Calculated properties

Compound	Space group	experiment	Theory	Result
WSiC2	P3m1, no. 156	-	WC	volume 11.6 Å³/atom
Co3Fe2GeO8	R3m	-	r2SCAN+U	density 5.54 g/cm³; energy above competing phases 10 meV/atom
KCdSb	P63/mmc	-	r²SCAN	density 4.37 g/cm³; energy above competing phases 9 meV/atom; cohesive energy 2.01 eV/atom
Li2GeO3	Cmc21, no. 36	optical gap = 6.0 eV	HSE	theoretical band gap 5.71 eV
ScTiZn2	Fm-3m, no. 225	-	GGA-PBE	density 5.40 g/cm³; energy above competing phases 51 meV/atom; cohesive energy 3.15 eV/atom; states at Fermi level 0.91 per eV per atom
YNiMn2O6	Pc, no. 7	-	r²SCAN	density 5.77 g/cm³; states at Fermi level 0.14 per eV per atom
Ti3Rh	Fm-3m, no. 225	-	GGA-PBE	net moment 0.00 μB/atom
Ba2PdAu	Pmn21, no. 31	-	r²SCAN	net moment 0.00 μB/atom
NiZrS2	P3m1	-	r²SCAN	density 5.23 g/cm³; energy above competing phases -6 meV/atom; cohesive energy 5.44 eV/atom; states at Fermi level 0.03 per eV per atom
Cu2ZnWO5	P4/n, no. 85	-	r²SCAN	net moment 0.00 μB/atom
SnGeS3	Cc, no. 9	-	r²SCAN	electronic permittivity 6.05
AlZr4RuI4	P-3m1, no. 164	-	rev-vdW-DF2	density 6.09 g/cm³; states at Fermi level 0.532 per eV per atom